Calculated properties

Within r2SCAN meta-GGA, AcO(OH) (P2₁) is found to have a V/N of 15 Å^3/atom.
Within AM05, Hf2GaC (P63/mmc) is found to have a ΔEf of -0.8 eV atom⁻¹.
Pb₃Zr₂TiO₉ (Cm) was studied in r2SCAN meta-GGA, where its nearest-neighbour Ti–O distance equals 1.83 Å, its nearest-neighbour Zr–O distance equals 2.02 Å and its nearest-neighbour Pb–O distance equals 2.39 Å.
Sc₃IrGa₂ (P4/mmm) was studied in r2SCAN meta-GGA, where its L* (CIELAB colour) equals 80, its redness (a*) equals 0.00, its CIE b* equals 3 and its CIE 1976 a,b chroma equals 3.
Within r2SCAN meta-GGA, NaCa₂ReN₄ (Pmn2₁) is found to have a G of 22.5 GPa, an elastic modulus (E) of 60.3 GPa, a Poisson's coefficient ν of 0.34, a D_calc of 4.39 g/cm³, a bulk modulus (K) of 49.5 GPa and a universal anisotropy index A^U of 3.3.
PtPdSi (P4/nmm) was studied in optB86b-vdW, where its near-Fermi-level density of states (DOS, window half-width ≈ 0.2 eV) equals 0.160 states/eV per atom.
Within r2SCAN meta-GGA, ZrNbRh₆ (P6₃/mmc) is found to have a V/N of 15 Å^3/atom.
alpha-PbO2-type SnO2 (Pbcn) was studied in GW (G₀W₀@r2SCAN), where its calculated band-gap energy equals 3.6 eV. Measurements on SnO2 (Pbcn) find a band gap of 3.74 eV (film, optical transmission).
The (1 1 0) facet of NbIBr₂Cl (Immm) was studied in r2SCAN+rVV10, where its surface energy per unit area equals 0.2 J/m^2.
Ca₂NiRuO₆ (C2/m) was studied in r2SCAN+U, where its magnetization M equals 0.4 μB per atom.
Co2Ni6Cu3 (R-3m) was studied in PBEsol+DMFT at 600 K with a fixed double counting, where its magnetic-ion character at the poorer band edge in DMFT, set to 0 if gapless or if a wide band determines the gap equals 0.00 % and its average long-lived magnetic moment of the Co atoms from DMFT equals 1.01 μ_B.
MgCu2Au (Pmmn) was studied in r2SCAN meta-GGA (remark: metallic, and in good metals electrons carry most of the heat), where its ratio of bulk to shear moduli (K/G) equals 3.36, its speed of sound (longitudinal) equals 4.02 km s⁻¹, its transverse acoustic velocity equals 1.86 km s⁻¹, its average sound speed v_avg equals 2.09 km s⁻¹, its Debye temperature equals 256 K and its minimum phonon thermal conductivity equals 0.73 W/(m K).